Simulation summary

## BaIn2Mg6 (space group P4/mmm)
DFT (r2SCAN) results
incompressibility: 37 GPa

## Pt5CuZn6 (space group Cmmm)
DFT (r2SCAN) results
ε2 at 3 eV excluding the intraband (Drude) term: 9.2
ε2 at 5 eV excluding the intraband (Drude) term: 6.7

## tetragonal dimolybdenum boride (211) on a half-Heusler LiAlSi (110) substrate
r2SCAN+rVV10 results
minimum atom–atom distance between film and substrate: 2.23 Å
interface dipole potential step ΔV: 1.07 eV

## Cu3Ga3Se2Te4 (space group C2), Mg_{Ga}, 4c site (0.04, 0.5, 0.79), most favorable growth conditions for this defect
r2SCAN+rVV10 with HSE06 band edges results
formation energy ΔEf with the Fermi level at the center of the bandgap: 0.27 eV

## Mn5Si3-type pentatitanium trisilicide
vdW-DF2 results
G_iso: 79.7 GPa
isotropic Young's modulus: 197 GPa
Poisson's ratio (polycrystalline average): 0.233
c11: 244 GPa
c12: 99.3 GPa
c13: 46.5 GPa
lab value: shear modulus 96 GPa (single crystal, Hill average of elastic constants measured by resonance), Young's modulus 225 GPa (Mn5Si3 type), Poisson's ratio 0.22 (hexagonal D88 (Mn5Si3 type), single crystal, derived from measured single-crystal elastic constants), C11 285 GPa (hexagonal Ti5Si3, 298 K), C12 106 GPa (single crystal, rectangular parallelepiped resonance), C13 53.4 GPa (single crystal, rectangular parallelepiped resonance)

## STa2 (space group Pbcm)
DFT (LDA) results
net magnetization: 0.00 Bohr magnetons per atom

## AgMgPdSr (space group R3m)
WC results
density of states within about 0.2 eV of the Fermi energy: 0.373 states/eV per atom
Fermi velocity averaged over the Fermi surface: 7.831 10⁵ m/s

## cubic perovskite potassium manganese fluoride (space group Pm-3m)
hybrid DFT (HSE06) results
computed band gap Eg: 5.10 eV

## AlLuO6Y2 (space group R-3), (10-10) biaxial strain, ε = -2%
DFT (PBEsol) results
ΔE vs. the undeformed cell: 8.406 meV/atom
half-trace of the in-plane stress tensor (compression negative): -5.704 GPa

## Be4CdTe5 (space group I-4), temperature: 300
r2SCAN+rVV10 results
highest principal lattice thermal conductivity (LTC) at 300 K from an r2SCAN phonon BTE calculation: 12.01 W/(m·K)
Tr(κL)/3 of the isotopically pure material at 300 K (BTE, r2SCAN functional): 12.72 W/(m·K)
four-phonon contribution to the total scattering rate of heat-carrying phonons at 300 K (BTE, r2SCAN): 7.1 %
phonon MFP at 50% of cumulative κL at 300 K from the Boltzmann transport equation with r2SCAN: 191.4 nm
κL along a at 300 K (BTE, r2SCAN): 12.01 W/(m·K)
κph(300 K) parallel to b from the Peierls–Boltzmann equation at the r²SCAN level: 12.01 W/(m·K)

## bismuth diselenide (BiSe2) (space group C2/m), (31-2) face, Se-terminated, with Se, Se and Bi beneath
r2SCAN+rVV10 results
isotropic part of the surface stress tensor (positive for tension): -0.1 N/m

## ordered Ga0.25Al0.75N (space group P3m1), P = 20 GPa
HSEsol results
computed minimum direct band gap: 5.346 eV
lab value: Ga0.25Al0.75N (alloy, wurtzite, P63mc): band gap 5.25 eV (film, 300 K, deep-UV photoluminescence)

## ZrAgAu (space group P21/m)
DFT (r2SCAN) results
abs(m_spin) on Zr (SOC): 0.29 μ_B

## (010)-oriented AsRuSb surface (space group P2_1/c), 16.1 Å thick
HSEsol results
computed band gap Eg: 0.47 eV

## Pd2Si (space group I4/mmm)
SCAN+rVV10 results
average volume per atom: 13.7 Å³/atom
lab value: Pd2Si (P-62m): volume 13.94 Å³/atom (diffraction)

## Y9AlGe3S21 (space group R3)
DFT (r2SCAN) results
maximum thickness-mode coupling k_t² for longitudinal bulk acoustic waves: 21.1 %
highest longitudinal piezoelectric charge constant: 55.1 pC/N
maximum longitudinal piezoelectric stress coefficient: 1.68 C/m2
highest e31,f of a substrate-clamped film: 1.58 C/m2
g33,max: 219.6 mV m/N
maximum piezoelectric energy-harvesting FOM (e31,f)²/(ε_0ε_r): 13.3 GPa